Computed values

| Compound | Symmetry | Case | experiment | Theory | Remark | Result |
|---|---|---|---|---|---|---|
| tetragonal PtRhCo₈ | P4/m, #83 | (001) biaxial strain, ε = +2% | - | PBEsol+DMFT | - | Sommerfeld parameter γ 167.3 mJ/(mol K²) |
| triclinic Cs₄Co₃F₁₀ | P1̄, #2 | - | - | r2SCAN+U | - | phonon entropy S_ph(50 K) 85 J/(mol K); phonon entropy S_ph(100 K) 216 J/(mol K); phonon entropy S_ph(200 K) 423 J/(mol K); phonon entropy S_ph(298 K) 571 J/(mol K); phonon entropy S_ph(600 K) 853 J/(mol K); phonon entropy S_ph(1000 K) 1066 J/(mol K) |
| monoclinic FeIr₃ | C2/m, #12 | - | FeIr3 (chengdeite, Pm-3m): density 19.3 g/cm³ (X-ray density) | r²SCAN | - | formation energy relative to the convex hull 17 meV per atom; E_coh per atom 6.61 eV per atom; total DOS at the Fermi energy 0.65 per eV per atom; band value of the electronic specific heat coefficient 6.12 mJ/(mol K²); ρ_calc 19.05 g/cc; formation energy with SOC -0.098 eV per atom |
| SrNi4Sb2 | R-3m | - | - | r²SCAN | - | formation energy relative to the convex hull 34 meV per atom; E_coh per atom 4.02 eV per atom; total DOS at the Fermi energy 0.51 per eV per atom; band value of the electronic specific heat coefficient 8.47 mJ/(mol K²); ρ_calc 7.48 g/cc; formation energy with SOC -0.373 eV per atom |
| cubic CoNi₅S₈ | F4̄3m, #216 | - | - | PBEsol+DMFT | - | Sommerfeld parameter γ 31.64 mJ/(mol K²) |
| tetragonal SrAl₃Si | I4mm, #107 | - | - | r²SCAN | - | formation energy relative to the convex hull 51 meV per atom; E_coh per atom 3.71 eV per atom; total DOS at the Fermi energy 0.33 per eV per atom; band value of the electronic specific heat coefficient 3.90 mJ/(mol K²); ρ_calc 3.08 g/cc |
| Au₉In₄ (Au → Ag substitution at 11 of 36 Au sites) | - | - | - | r²SCAN | - | relative volume of formation -6.28 %; formation energy -0.1686 eV/atom; ΔE vs. competing phases -0.0019 eV/atom |
| tetragonal Zr₄MnRu₃ | P4/mmm, #123 | - | - | r²SCAN | - | formation energy relative to the convex hull 38 meV per atom; E_coh per atom 6.14 eV per atom; total DOS at the Fermi energy 0.50 per eV per atom; band value of the electronic specific heat coefficient 9.52 mJ/(mol K²); ρ_calc 8.53 g/cc |
| tetragonal Sr₄SnRuO₈ | P4/mmm, #123 | - | - | r²SCAN | - | formation energy relative to the convex hull 15 meV per atom; E_coh per atom 5.30 eV per atom; total DOS at the Fermi energy 0.18 per eV per atom; band value of the electronic specific heat coefficient 6.0 mJ/(mol K²); ρ_calc 5.80 g/cc; formation energy with SOC -2.483 eV per atom |
| orthorhombic LaSc₂Rh | Pnma, #62 | - | - | r²SCAN | - | formation energy relative to the convex hull 67 meV per atom; E_coh per atom 4.84 eV per atom; total DOS at the Fermi energy 0.80 per eV per atom; band value of the electronic specific heat coefficient 7.48 mJ/(mol K²); ρ_calc 5.59 g/cc |
| monoclinic Co₅Cu₂ | C2/m, #12 | - | - | PBEsol+DMFT | - | Sommerfeld parameter γ 104.23 mJ/(mol K²) |
| tetragonal Sr₂InGa₄Al₃ | P4̄m2, #115 | - | - | r²SCAN | - | formation energy relative to the convex hull 35 meV per atom; E_coh per atom 3.21 eV per atom; total DOS at the Fermi energy 0.21 per eV per atom; band value of the electronic specific heat coefficient 4.9 mJ/(mol K²); ρ_calc 4.87 g/cc |
| Ti5VGa3 | P63/mcm | - | - | r²SCAN | - | formation energy relative to the convex hull 20 meV per atom; E_coh per atom 4.50 eV per atom; total DOS at the Fermi energy 0.66 per eV per atom; band value of the electronic specific heat coefficient 13.95 mJ/(mol K²); ρ_calc 5.83 g/cc |
| cubic TiAgAuZn | F4̄3m, #216 | - | - | r²SCAN | - | formation energy relative to the convex hull 88 meV per atom; E_coh per atom 3.32 eV per atom; total DOS at the Fermi energy 0.46 per eV per atom; band value of the electronic specific heat coefficient 4.32 mJ/(mol K²); ρ_calc 10.8 g/cc; formation energy with SOC -0.232 eV per atom |
| AlGaN2 | Pmc21 | - | - | r²SCAN | - | wavenumber of the lowest-lying optical phonon at the Brillouin zone centre (negative if imaginary) 136.7 cm-1; coefficient of linear expansion at 300 K averaged over the three principal axes 3.197 ppm/°C; Grüneisen constant γ at 300 K 0.797; heat capacity at 300 K under constant pressure 64.92 J/(mol K); S at 298.15 K 51.40 J/(mol K) |
| trigonal V₂PdAuS₄ | P312, #149 | - | - | PBEsol+DMFT | - | Sommerfeld parameter γ 14.680 mJ/(mol K²) |
| rhombohedral Ni₃Ge₄ | R3̄m, #166 | in the unit cell of Ir₃Ge₄ | - | PBEsol+DMFT | - | Sommerfeld parameter γ 10.892 mJ/(mol K²) |
| tetragonal GeTi₂SiSb₂ | P4̄m2, #115 | - | - | PBEsol+DMFT | - | Sommerfeld parameter γ 6.948 mJ/(mol K²) |
| rhombohedral PdCrO₂ | R3̄m, #166 | - | Sommerfeld coefficient 1.4 mJ/(mol K²) (in the antiferromagnetic state, from 0.35 to 4 K, by heat capacity, on a polycrystal) | r2SCAN+U | - | formation energy relative to the convex hull 0.0 meV per atom; total DOS at the Fermi energy 0.13 per eV per atom; band value of the electronic specific heat coefficient 1.20 mJ/(mol K²); ρ_calc 7.04 g/cc |
| rhombohedral Mg₃Pd₄Sb | R3̄m, #166 | - | - | r²SCAN | - | formation energy relative to the convex hull 6 meV per atom; E_coh per atom 3.68 eV per atom; total DOS at the Fermi energy 0.26 per eV per atom; band value of the electronic specific heat coefficient 4.96 mJ/(mol K²); ρ_calc 7.87 g/cc; formation energy with SOC -0.667 eV per atom |
| glassy Mg₀.₅₆Cu₀.₂₃P₀.₂₁ | - | - | - | r²SCAN | a learned potential made the glass; the alloy has partly unmixed | D(E_F) 0.21 per eV per atom; bare electronic specific heat coefficient 0.58 ×10⁻⁴ k_B/K per atom |
| tetragonal YCr₄C₄ | I4/m, #87 | - | - | PBEsol+DMFT | - | Sommerfeld parameter γ 26.694 mJ/(mol K²) |
| Nb | Fd-3m | - | Nb (bcc, Im-3m): Sommerfeld coefficient 7.66 mJ/(mol K²) | PBEsol+DMFT | - | Sommerfeld parameter γ 2.458 mJ/(mol K²) |
| tetragonal Sr₂Zn₅Si₃ | P4mm, #99 | - | - | r²SCAN | - | formation energy relative to the convex hull 4 meV per atom; E_coh per atom 2.85 eV per atom; total DOS at the Fermi energy 0.25 per eV per atom; band value of the electronic specific heat coefficient 5.9 mJ/(mol K²); ρ_calc 5.10 g/cc |